1. tetragonal Sc$_3$S$_4$ (I4/mmm), -0.8% (100) biaxial strain: r²SCAN lattice constant c 10.18 Å, density 3.212 g/cm³, mean distance to the nearest neighbour 2.547 Å, shortest distance from S to its first shell of neighbours 2.542 Å, longest distance from S to its first shell of neighbours 2.598 Å, strain normal to the (100) plane 0.234 %
2. HfZrRh (I4mm): r²SCAN states at Fermi level with spin-orbit coupling 0.68 per eV per atom, cohesive energy with spin-orbit coupling 6.24 eV/atom
3. rhombohedral Mo$_8$Ga$_{40}$C (R$\bar{3}$): r²SCAN mean Bader basin volume (Mo) 16.5 Å³, mean Bader basin volume (Ga) 17.4 Å³, mean Bader basin volume (C) 14.9 Å³
4. tetragonal AgZn$_2$AlS$_4$ (I$\bar{4}$2m): r2SCAN-L formation energy -0.9 eV/atom
5. monoclinic LiNi$_3$O$_6$ (C2/m), temperature: 300: Boltzmann equation in PET-OMat, on a structure that the potential relaxed and DFT didn't share of the lattice thermal conductivity that is tunnelling between modes at 300 K by the Boltzmann equation in a learned potential 5.89 %, share of the heat-carrying phonons' scattering that is by four-phonon collisions at 300 K by the Boltzmann equation in a learned potential 20.0 %, free path beyond which half of the heat is carried at 300 K by the Boltzmann equation in a learned potential 9.9 nm, lattice thermal conductivity along a at 300 K by the Boltzmann equation in a learned potential 11.03 W/(m K), lattice thermal conductivity along b at 300 K by the Boltzmann equation in a learned potential 10.66 W/(m K), lattice thermal conductivity along c at 300 K by the Boltzmann equation in a learned potential 2.14 W/(m K)
6. tetragonal Sr$_2$SnSb$_2$ (P4/mbm): HSE computed band gap 0.0 eV
7. orthorhombic-I ZrO$_2$: r²SCAN mean phonon frequency (Zr) 231 cm-1, mean phonon frequency (O) 445 cm-1
8. orthorhombic RbCaI$_3$ (Cmcm): r2SCAN+rVV10 energy above hull 0.0 meV/atom, cohesive energy 3.30 eV/atom, density 4.11 g/cm³, formation energy with spin-orbit coupling -1.801 eV/atom
9. trigonal Sr$_3$Ti$_2$AlO$_9$ (P$\bar{3}$m1): r2SCAN+D3(BJ) density of states within about 0.4 eV of the Fermi level 0.368 states/eV per atom
10. cubic Tl$_2$CuInF$_6$ (Fm$\bar{3}$m): r²SCAN energy above hull 75 meV/atom, cohesive energy 3.70 eV/atom, density 7.41 g/cm³, formation energy with spin-orbit coupling -2.091 eV/atom
11. C15H22AlNO (P-1): r2SCAN+rVV10 bulk over shear modulus 2.54, longitudinal sound speed 3.71 km/s, transverse sound speed 1.88 km/s, mean sound speed 2.11 km/s, Debye temperature 304 K, minimum lattice thermal conductivity 0.97 W/(m K)
12. Mg2IrZn3 (R-3m): r²SCAN states at Fermi level with spin-orbit coupling 0.35 per eV per atom, cohesive energy with spin-orbit coupling 2.75 eV/atom
13. monoclinic AuInAs$_2$ (P2/m): r²SCAN mean Bader charge (Au) -0.39 e, mean Bader charge (In) 0.70 e, mean Bader charge (As) -0.16 e
14. orthorhombic ScAsSe (Pnma): r²SCAN hole mass (along b) 0.27 m_e, hole mass (along a) 0.29 m_e, hole mass (along c) 2.3 m_e
15. In2O3 (Pbcn), +2.4% shear strain between [001] and [010]: GGA-PBEsol computed band gap 0.9 eV [measured: unstrained In2O3 (cubic, Ia-3): band gap 2.6 eV (indirect, forbidden)]
16. benitoite-type BaTiSi$_3$O$_9$: r²SCAN volume 13 Å³/atom [measured: volume 13.31 Å³/atom (diffraction)]
17. Ca2NiIr3Sb4 (P-4m2): r²SCAN field gradient Vzz (Ca) 0.71 ×10²¹ V/m², field gradient's asymmetry (Ca) 0.87, quadrupole coupling size (Ca) 0.696 MHz, highest NQR line (Ca) 0.137 MHz, field gradient Vzz (Ni) 1.08 ×10²¹ V/m², field gradient's asymmetry (Ni) 0.00
18. Ag$_3$Sb contact on germanium(110): r2SCAN with HSE06 band edges (remark: this method failed its lab check) electron barrier 0.70 eV, hole barrier -0.05 eV
19. tetragonal ZrAlGa$_2$ (P4/mmm), at the lattice parameters of ZrZnGa$_2$: GGA-PBEsol lowest optical phonon at the zone centre (negative if imaginary) 128.1 cm⁻¹
20. orthorhombic MgHg$_2$Se$_2$S (Cmc2$_1$): HSE06 + spin-orbit coupling undoped Seebeck coefficient with scattering by density of states (900 K) -672 μV/K
21. orthorhombic Sr$_3$LaAl$_3$TaO$_{12}$ (Amm2): r²SCAN magnetisation 0.050 T, spin polarisation at Fermi level -79 %
22. hexagonal PtNi$_5$ (P$\bar{6}$m2), +0.75% (0001) biaxial strain: HSE (remark: doubtful) lowest optical phonon at the zone centre (negative if imaginary) 64.89 cm⁻¹
23. hexagonal NdCrGe$_3$ (P6$_3$/mmc): r²SCAN mean interband ε2 from 800 to 2500 nm 25
24. tetragonal InBi (P4$_2$/mnm): r²SCAN density 6.59 g/cm³, energy above competing phases 65 meV/atom, states at Fermi level 0.01 per eV per atom